Compound & Space group & Case & Method & Remark & Result & observed \\
\hline
SiC & I212121, No. 24 & at p = 5 GPa & PBEsol & - & volume 11 Å³ per atom & SiC (R3m) at ambient pressure: volume = 10.33 Å³/atom (diffraction) \\
ZrSiSb2 & Pm & - & r2SCAN & - & interband ε2 (0.5 eV) 38; interband ε2 (0.75 eV) 36; interband ε2 (1 eV) 22; interband ε2 (1.25 eV) 22; interband ε2 (1.5 eV) 27; interband ε2 (2 eV) 29 & - \\
La3Ni4 & Immm & - & r2SCAN & - & states at the Fermi level per eV per atom of its element (La 5d) 0.78; states at the Fermi level per eV per atom of its element (La 4f) 0.071; states at the Fermi level per eV per atom of its element (Ni 3d) 0.54 & - \\
Ag7In4Ga & C2/m, No. 12 & - & r2SCAN & - & width of hyperbolic range 0.00 eV; mean interband ε2 from 800 to 2500 nm 61 & - \\
a-ZTO (Sn:Zn = 63:37) & - & - & r2SCAN+rVV10 & a learned potential made the glass & harmonic heat capacity (100 K) 0.175 J/(g K); harmonic heat capacity (150 K) 0.257 J/(g K); harmonic heat capacity (200 K) 0.321 J/(g K); harmonic heat capacity (250 K) 0.368 J/(g K); harmonic heat capacity (300 K) 0.403 J/(g K); harmonic heat capacity (400 K) 0.447 J/(g K) & - \\
C18H16N2PtS2 & Cc, No. 9 & - & r2SCAN+rVV10 & - & electrons per atom (filled shells, N 2p) 3.3; band centre from the valence band top (filled shells, N 2p) -6.11 eV; electrons per atom (filled shells, H 1s) 0.7; band centre from the valence band top (filled shells, H 1s) -6.15 eV; electrons per atom (filled shells, Pt 5d) 8.6; band centre from the valence band top (filled shells, Pt 5d) -1.89 eV & - \\
Re3N & P-6m2, No. 187 & - & PBEsol & doubtful; without LO-TO splitting & top optical phonon 533 cm⁻¹ & - \\
alpha-V3S & - & - & r2SCAN & - & states at the Fermi level per eV per atom of its element (V 3d) 0.94; states at the Fermi level per eV per atom of its element (S 3p) 0.039 & - \\